Simulation summary

According to r2SCAN, cubic Ba2Mg6CuZn (space group Fm-3m) has a Ba 5d PDOS at E_F (states/eV/Ba atom) of 0.71, a Cu 3d PDOS at E_F (states/eV/Cu atom) of 0.047 and a Zn 3d PDOS at E_F (states/eV/Zn atom) of 0.005.

At the r2SCAN+rVV10 level, C10H8N12O2Zn2 (space group C2/c) shows a formation energy per atom of -0.13 eV atom⁻¹.

According to r2SCAN+U, rhombohedral KTl2V3F12 (space group R-3m) has an average vanadium spin moment with its induced spin polarisation included of 2 μ_B.

According to a dielectric-dependent hybrid + SOC, a LaScO3/Ag0.5K0.5TaO3 heterostructure on NdScO3(001) has an E_v(first layer) - E_v(second layer) of -0.249 eV, a theoretical bandgap of the first layer of 6.184 eV and a theoretical bandgap of the second layer of 3.565 eV.

According to r2SCAN, orthorhombic Al2IrO6 (space group Pnnm) has a bulk elastic modulus of 167 GPa.

According to r2SCAN+U shifted to the HSE06 gap, LaNiNpO6 (space group P-31c) has an index of refraction at 589 nm for light polarized perpendicular to the c-axis of 2.31 and a c-axis refractive index at 589 nm of 2.21.

According to PBEsol+DMFT, Fe3CoPt2 (space group P2/m) (-1.2% biaxial strain in the (010) plane) has a maximum long-time d-shell magnetic moment in the paramagnetic phase of 2.392 μ_B and a highest instantaneous on-site magnetic moment of the d electrons of 2.690 μ_B.

At the a dielectric-dependent hybrid + SOC level, a KTaO3/LaLu0.25Al0.75O3 heterostructure on SrTiO3(001) (remark: this method failed a lab check: barrier for electrons) shows an E_c(second layer) - E_c(first layer) of 2.632 eV.

Experimentally, SrTaO2N (alloy, I4/mcm) has a band gap of 2.2 eV. At the r2SCAN level, monoclinic SrTaO2N (space group Pc) shows a theoretical minimum vertical band gap in the presence of SOC of 1.91 eV.

At the PBEsol level, Y2ZnIn (space group P4/mmm) (-1.2% uniaxial strain along [001]) shows a N(E) within ~0.2 eV of E_F of 0.721 states/eV per atom, a Fermi velocity averaged over the Fermi surface of 3.069 10⁵ m/s, a ΔE vs. the undeformed cell of 0.385 meV atom⁻¹ and a σ (uniaxial, tension positive) of -0.621 GPa.

At the HSE06 level, tetragonal NaGaSe2 (space group I-42d) shows a theoretical lowest direct band-gap energy E_dir of 2.849 eV and a hole effective mass (harmonic mean over directions) of 0.530 m_e.

According to HSE06, rhombohedral CaPbS2 (space group R-3m) has a theoretical minimum direct energy gap of 2.40 eV.